{"formula": "Cu3PdLa2P4", "sg": "P-4m2", "xc": "r2SCAN", "bulk modulus [GPa]": 117}
{"formula": "LaRhO3 (lanthanum rhodate)", "sg": "Pnma", "case": "p-type conduction", "xc": "HSE06 + SOC", "Seebeck coefficient at 900 K (doping 1e+18 per cm³) [μV/K]": 786, "Seebeck coefficient at 900 K (doping 1e+19 per cm³) [μV/K]": 588, "Seebeck coefficient at 900 K (doping 1e+20 per cm³) [μV/K]": 391, "Seebeck coefficient at 900 K (doping 1e+21 per cm³) [μV/K]": 209}
{"formula": "I41/amd NbBO4(100) on P-1 Nb2Se9(010)", "xc": "r2SCAN+rVV10", "work of separation [J/m²]": 0.861, "shortest distance across [Å]": 1.99, "interface dipole [eV]": 0.709}
{"formula": "SnCu5Ge", "sg": "P4/mmm", "xc": "r2SCAN", "mean Bader basin volume (Cu) [Å³]": 13.2, "mean Bader basin volume (Sn) [Å³]": 18.7, "mean Bader basin volume (Ge) [Å³]": 15.7}
{"formula": "InPS2Se2", "sg": "P1", "xc": "r2SCAN", "elastic Debye temperature [K]": 198.3}
{"formula": "PtBa3O4", "sg": "I4/mmm", "xc": "r2SCAN", "formation energy [eV per atom]": -2.29}
{"formula": "Fm-3m CdO(100) on F-43m BP(110)", "xc": "r2SCAN+rVV10", "work of separation [J/m²]": 1.61, "shortest distance across [Å]": 1.45}
{"formula": "V3SIBr6", "sg": "Cm", "xc": "r2SCAN+U+rVV10", "electron mass (along b) [m_e]": 2.3, "electron mass (at 4° from the normal to the bc plane) [m_e]": 4.1, "electron mass (at 4° from c) [m_e]": 34}
{"formula": "CoSr3O5", "sg": "I4/mcm", "xc": "r2SCAN+U", "bulk over shear modulus": 1.76, "longitudinal sound speed [km/s]": 5.52, "transverse sound speed [km/s]": 3.14, "mean sound speed [km/s]": 3.49, "Debye temperature [K]": 424, "minimum lattice thermal conductivity [W/(m K)]": 1.1}
{"formula": "C8H6ClNO4", "sg": "P-1", "xc": "r2SCAN+rVV10", "mean Bader charge (C) [e]": 0.31, "mean Bader charge (H) [e]": 0.10, "mean Bader charge (O) [e]": -0.83, "mean Bader charge (N) [e]": 0.40, "mean Bader charge (Cl) [e]": -0.17}
{"formula": "Ni4NbZr4P4", "sg": "I4/m", "xc": "r2SCAN", "reflectance (450 nm) [%]": 44, "reflectance (550 nm) [%]": 44, "reflectance (633 nm) [%]": 50, "reflectance (650 nm) [%]": 51}
{"formula": "Ir4Zr7La3", "sg": "C2/m", "xc": "r2SCAN", "states at Fermi level with spin-orbit coupling [per eV per atom]": 0.88, "cohesive energy with spin-orbit coupling [eV/atom]": 6.02}
{"formula": "LaGe deposited on Cd2SeTe (110)", "xc": "r2SCAN with HSE06 band edges", "remark": "this method failed its lab check", "electron barrier [eV]": -0.19, "hole barrier [eV]": 1.28}
{"formula": "Au2Gd5Sb", "sg": "I4/mcm", "xc": "r2SCAN", "field gradient Vzz (Sb) [×10²¹ V/m²]": 2.55, "field gradient's asymmetry (Sb)": 0.00, "quadrupole coupling size (Sb) [MHz]": 33.5, "highest NQR line (Sb) [MHz]": 10.0}
{"formula": "Be3Mg2S2Se3", "sg": "R3m", "xc": "PBEsol", "lowest optical phonon at the zone centre (negative if imaginary) [cm⁻¹]": 39.90, "mean electronic relative permittivity": 5.343, "long-wavelength refractive index (mean over directions)": 2.311, "birefringence (extraordinary less ordinary index)": -0.009}
{"formula": "Al3Au4Ca", "sg": "P4/mmm", "xc": "r2SCAN", "states at the Fermi level per eV per atom of its element (Ca 3d)": 0.33, "states at the Fermi level per eV per atom of its element (Au 5d)": 0.090, "states at the Fermi level per eV per atom of its element (Al 3p)": 0.45}
{"formula": "Y3SbO3", "sg": "C2/m", "case": "temp. 300 K", "xc": "r2SCAN", "frequency below which heat is carried in 100 nm grains (50%) [cm-1]": 65, "frequency below which heat is carried in 100 nm grains (90%) [cm-1]": 219}
{"formula": "Ta3O7F", "sg": "Cmm2", "xc": "r2SCAN", "bulk modulus [GPa]": 242}
{"formula": "(010)-oriented PdCsBr3 surface", "sg": "C2/m", "case": "16.1 Å thick layer", "xc": "rev-vdW-DF2", "surface electron affinity [eV]": 4.87}
{"formula": "AuCo2Y6", "sg": "Immm", "xc": "r2SCAN", "volume [Å³ per atom]": 24.6}
{"formula": "GaPtScSi", "sg": "Cmc21", "xc": "r2SCAN", "permittivity at 633 nm (ε1)": 5.3, "permittivity at 633 nm (ε2)": 24}
{"formula": "KPO2F2", "sg": "Pnma", "case": "holes", "xc": "r2SCAN + SOC", "remark": "The holes are so heavy that they may hop rather than move in bands, which the calculation assumes", "Seebeck coefficient at 600 K (doping 1e+18 per cm³) [μV/K]": 808, "Seebeck coefficient at 600 K (doping 1e+19 per cm³) [μV/K]": 609, "Seebeck coefficient at 600 K (doping 1e+20 per cm³) [μV/K]": 411, "Seebeck coefficient at 600 K (doping 1e+21 per cm³) [μV/K]": 210}
{"formula": "CuLaSrS3", "sg": "Cmcm", "case": "-1.6% uniaxial deformation along [010]", "xc": "HSE06", "calculated band gap [eV]": 2.31, "observed": "unstrained CuLaSrS3 (alloy, Pnma): band gap 1.86 eV (diffuse reflectance)"}
{"formula": "CsCuBr3 (cesium copper tribromide)", "sg": "C2221", "xc": "HSE06", "calculated band gap [eV]": 1.80, "observed": "band gap 1.8 eV (orthorhombic, face-sharing octahedral dimers, powder, 300 K, diffuse reflectance UV-Vis)"}